Calculated properties

Ba2NiSbO6 (space group Fm-3m) / r2SCAN+U / mean atomic volume 13.3 A^3/atom
tetragonal Yb<sub>5</sub>Co<sub>4</sub>Ge<sub>10</sub> (space group P4/mbm, #127) / r²SCAN / D(E<sub>F</sub>) with spin-orbit interaction 1.58 per eV per atom
tetragonal ZrNi<sub>2</sub>Si<sub>2</sub> (space group I4/mmm, #139) / r2SCAN+rVV10 / density of states within about 0.2 eV of the Fermi energy 0.547 states/eV per atom
4H hexagonal perovskite BaCrO<sub>3</sub> / HSE06 / calculated band gap E<sub>g</sub> 0.42 eV
tetragonal Ba<sub>4</sub>SiAs<sub>4</sub> (space group P4<sub>2</sub>/nmc, #137) / r2SCAN+rVV10 / shortest Si–As distance 2.42 angstrom / shortest Ba–Si distance 3.31 angstrom
rhombohedral Pm<sub>6</sub>UO<sub>12</sub> (space group R-3, #148) / r2SCAN shifted to the HSE06 gap / static index of refraction (electronic only) 1.98 / high-frequency dielectric constant 3.93 / real refractive index (589 nm) 2.02 / Δn (long-wavelength limit) 0.046 / birefringence Δn at 589 nm 0.049 / Abbe number (ν<sub>d</sub>) 36
tetragonal CaPd<sub>9</sub>Sb<sub>2</sub> (space group P4/mmm, #123) / r²SCAN / volume-normalised absorption cross-section of a small spherical particle in water over 400–700 nm 15 μm²/μm³ / volume-normalised absorption cross-section of a small spherical particle in water over 700–1350 nm 3.6 μm²/μm³
Sr3LaMg8 (space group R3m) / r²SCAN / elastic modulus c<sub>11</sub> 57.4 GPa / elastic modulus c<sub>12</sub> 17.8 GPa / elastic modulus c<sub>13</sub> 14.2 GPa / elastic modulus c<sub>33</sub> 60.0 GPa / elastic modulus c<sub>44</sub> 17.8 GPa / elastic modulus c<sub>14</sub> -4.1 GPa
tetragonal SrIrPtGa<sub>2</sub> (space group P4/nmm, #129) / r²SCAN / bandwidth of hyperbolic dispersion 0.00 eV / average interband ε₂ between 800 and 2500 nm 31
B1 strontium monotelluride / r2SCAN+rVV10 / bulk modulus K 37 GPa [measured: bulk modulus = 40 GPa (powder, high-pressure X-ray diffraction)]
Sc3Zr3FeSb2 (space group P-62m) / r²SCAN / imaginary part of the interband dielectric function at 3 eV 13 / imaginary part of the interband dielectric function at 5 eV 7.9
hexagonal CsNiI<sub>3</sub> (space group P6<sub>3</sub>/mmc, #194), at 300 K / r2SCAN+U+rVV10 / lattice contribution to the thermal conductivity parallel to a 0.36 W/(m K) / lattice thermal conductivity along the b axis 0.36 W/(m K) / κ<sub>L</sub> along c 1.1 W/(m K)
hexagonal Zn<sub>2</sub>In<sub>2</sub>O<sub>5</sub> (space group P6<sub>3</sub>/mmc, #194) / r²SCAN / highest linear electro-optical (Pockels) coefficient 0.00 pm/V / largest EO figure of merit n³r 0.00 pm/V / highest n³r normalized by the relative permittivity in the field direction 0.00 pm/V
Ti2O(PO4)2 (space group P-1), holes / HSE06 with spin–orbit coupling (remark: The holes are so heavy that they may hop rather than move in bands, which the calculation assumes) / Seebeck coefficient S at room temperature and doping concentration 1e+18 cm⁻³ 716 μV/K / Seebeck coefficient S at room temperature and doping concentration 1e+19 cm⁻³ 518 μV/K / Seebeck coefficient S at room temperature and doping concentration 1e+20 cm⁻³ 319 μV/K / Seebeck coefficient S at room temperature and doping concentration 1e+21 cm⁻³ 113 μV/K
BaYNiSe3 (space group Cmcm) / r2SCAN+rVV10 / density of states at the Fermi energy 0.22 per eV per atom
hexagonal LaMgPd (space group P-62m, #189) / r²SCAN / intrinsic resistivity at 300 K 65.0 micro-ohm cm
V(110) coating on orthorhombic perovskite-structured YAlO<sub>3</sub>(100) / r2SCAN+rVV10 / interface distance d<sub>int</sub> 1.43 angstrom
monoclinic Ti<sub>3</sub>VMo (space group C2/m, #12) / r²SCAN / mean atoms-in-molecules (AIM) basin volume for Ti 12.9 Å3 / mean atoms-in-molecules (AIM) basin volume for V 17.0 Å3 / mean atoms-in-molecules (AIM) basin volume for Mo 24.8 Å3
non-crystalline Al<sub>25</sub>Hf<sub>12.5</sub>O<sub>62.5</sub> (at.%), In<sub>Al</sub> center, mean over sites / HSE06 (remark: this method failed its lab check; a learned potential made the glass) / defect U_eff, charge state -1 -1.05 eV
hexagonal dithallium trisulfide (space group P6<sub>3</sub>mc, #186), carriers: both / HSE06 / minimum vertical separation between the two lowest conduction bands near the CBM (HSE06, up to 5 eV) 0.00 eV / minimum effective mass of holes over all directions at the HSE06 level 0.43 m₀ / largest eigenvalue of the HSE06 hole effective mass tensor 1.87 m₀ / assured hole density-of-states effective mass (HSE06) 3.68 m₀ / p-type Fermi surface complexity factor calculated with the HSE06 hybrid functional 8.5 / assured N<sub>v</sub>*K* for holes (HSE06) 8.5
RbAlSe2O8 (space group P-3m1), at 16 GPa / SevenNet-l3i5 (machine-learned potential) / mean atomic volume 12.7 A^3/atom
CaLaGe3 (space group Fmmm) / r²SCAN / formation energy from the elements -0.75 eV atom⁻¹
2H-vanadium(IV) telluride / r2SCAN+rVV10 / bulk modulus K 33 GPa
orthorhombic Ga<sub>2</sub>GeO<sub>4</sub>F<sub>2</sub> (space group Pnma, #62), at 300 K / r²SCAN / lattice contribution to the thermal conductivity parallel to a 13 W/(m K) / lattice thermal conductivity along the b axis 12 W/(m K) / κ<sub>L</sub> along c 12 W/(m K)